Os3Ru6Ti7Sb4 in R-3m | r2SCAN | ΔH_f: -0.67 eV atom⁻¹
HfAuSn in F-43m, (100) surface | r2SCAN | surface energy σ: 0.86 J/m^2
half-Heusler PtHfGe | optB88-vdW | hole effective mass (harmonic mean over directions): 0.283 m₀ | arithmetic mean of the Voigt and Reuss shear moduli: 61.91 GPa | E_VRH: 163.1 GPa | c11: 208.5 GPa | c12: 119.0 GPa
PbBa4Te5 in I4/mmm | PBEsol | lowest q = 0 optical phonon frequency ν_opt (minus sign if imaginary): -52.22 cm⁻¹ | average high-frequency dielectric constant: 8.617 | directionally averaged long-wavelength refractive index: 2.935
RbSbO2 in C2/c, conduction electrons | HSE06 + SOC | largest ratio of power factor to scattering time at 300 K: 4.6 ×10¹⁰ W/(m K² s) | largest ratio of power factor to scattering time at 600 K: 12 ×10¹⁰ W/(m K² s) | largest ratio of power factor to scattering time at 900 K: 22 ×10¹⁰ W/(m K² s)
KAlSe2O8 in C2/m | PBEsol (remark: doubtful) | hole effective mass (harmonic mean over directions): 2.355 m₀
KAg2RhF6 in R-3 | PBEsol | ΔH_f: -1.54 eV atom⁻¹
Au2CsF7 in C2/c, O substitutional on F, Wyck. 4e, frac. coords [0, 0.68, 0.25] | r²SCAN with HSE06 band edges (remark: further charges may be stable) | unpaired-electron count n_unp at a net charge of 0: 1 | unpaired-electron count n_unp at a net charge of -1: 0.00
MnRhSe4 in P2/m | HSE06 | computed band gap: 0.00 eV
IrInO4 in I41md | r2SCAN | reflectance dip wavelength: 680 nm | reflectance at the dip: 14 %
Heusler SnNi2Li | r2SCAN | volume per atom: 13.1 Å^3/atom; vs experimental value: volume = 13.25 Å³/atom (diffraction)
ordered Sr0.5Ca0.5Al2O4 in Pm | r2SCAN | CBM effective mass: 1.30 m₀
MgNaAsO4 in Pnma | r²SCAN + SOC | r2SCAN-calculated gap including spin-orbit effects: 4.43 eV
Mo3S4Te2 in P3m1, (0001) plane strained biaxially by -3%, remaining dimensions unchanged | rev-vdW-DF2 | elastic strain energy: 29.11 meV/atom | average in-plane stress (tensile positive): -7.341 GPa
defect chalcopyrite Al2CdTe4, self-localized electron | r²SCAN+rVV10 (remark: no self-trapped carrier was found) | polaron stabilization energy: 0.00 eV
Tc2AcNaO8 in I-4 | r2SCAN | computed minimum direct band gap: 0.44 eV | computed E_gap with SO coupling: 0.15 eV
V3Ba5O12F apatite | r2SCAN | ΔH_f: -3.22 eV atom⁻¹
In3YLa2S6 in C2/m, (010) plane strained biaxially by +2.25%, remaining dimensions unchanged | HSE06 | computed lowest direct bandgap: 2.361 eV | hole effective mass (harmonic mean over directions): 0.359 m₀ | elastic strain energy: 7.881 meV/atom | average in-plane stress (tensile positive): 2.027 GPa
SnZr2O2 in I4/mmm, (103) slab | r2SCAN | WF: 3.90 eV
Sn2Al3PdSc3 in P-62m | r2SCAN | Bader volume averaged over Sc sites: 12.3 Å³ | Bader volume averaged over Pd sites: 31.9 Å³ | Bader volume averaged over Al sites: 12.3 Å³ | Bader volume averaged over Sn sites: 35.1 Å³
Zn5Ni5La2 in Pmmm | r2SCAN | number of electrons in occupied 5d states per La atom: 2.7 | DOS-weighted average of E − E_F over occupied La 5d states: -2.71 eV | number of electrons in occupied 4f states per La atom: 0.2 | DOS-weighted average of E − E_F over occupied La 4f states: -1.80 eV | number of electrons in occupied 3d states per Ni atom: 9.0 | DOS-weighted average of E − E_F over occupied Ni 3d states: -1.78 eV
Ga2InIr2 in P4/nmm | Meep, on r²SCAN | photomask dense-line image contrast: 94.0 % | mask-induced best-focus difference between two pitches: 7.4 nm
HfO2–crystalline IrW interface, interfacial oxygen 4.5 nm⁻² | r²SCAN with HSE06 band edges (remark: a learned potential made the glass; doubtful) | Φ_Bp: 3.137 eV
Rh2ScSr4O9 in P321 | r2SCAN | effective mass of holes in the a–b plane: 37 m₀